First-principles data

## SrB2O(OH)6·2H2O in P-1
HSE results
theoretical band-gap energy: 7.10 eV

## Cr2CdSeS3 in Imm2
HSE results
theoretical band-gap energy: 1.74 eV

## CaAgHgBr5 in C2/c
r2SCAN+rVV10 results
theoretical band-gap energy: 2.14 eV

## BaB2C8 in Cc
HSE results
theoretical band-gap energy: 0.66 eV

## Y3B in Pmma
r²SCAN results
theoretical band-gap energy: 0.00 eV

## PmUSn3 in Pmma
r²SCAN results
remark: 4f levels left out
theoretical band-gap energy: 0.00 eV

## Ni5Rh2Cu2 in C2/m
HSE results
theoretical band-gap energy: 0.00 eV

## Bi2SnZn in Pmmn, +2% strain applied along the [001] axis
r²SCAN results
theoretical band-gap energy: 0.00 eV

## Pr2ScRhO6 in P21/c
HSE results
remark: 4f levels left out
theoretical band-gap energy: 3.61 eV

## ScBaGeF in P4/nmm, under biaxial strain of +2% in the (110) plane, other dimensions fixed
HSE results
theoretical band-gap energy: 1.30 eV

## Sn2Ge in R-3m
r²SCAN results
theoretical band-gap energy: 0.00 eV

## NdK3Si2O7 in P63/mcm
r²SCAN results
remark: 4f levels left out
theoretical band-gap energy: 4.10 eV

## 2H-tungsten(IV) telluride in P63/mmc
GW (G0W0 from r2SCAN) results
theoretical band-gap energy: 1.23 eV
experimental value: WTe2 (1T', 6-layer polytype): band gap = 0.06 eV (quantum spin Hall monolayer on bilayer graphene/6H-SiC, scanning tunneling spectroscopy)

## InSmBa3S6 in R-3c
r2SCAN+rVV10 results
remark: 4f levels left out
theoretical band-gap energy: 2.85 eV

## TlPbI3 in Cmcm
r2SCAN, corrected for spin-orbit coupling results
theoretical band-gap energy: 1.72 eV
experimental value: band gap = 2.17 eV (single crystal, UV-vis-IR absorption spectroscopy)

## ordered Mg0.75Cd0.25Po in Pmn21
HSE results
theoretical band-gap energy: 1.47 eV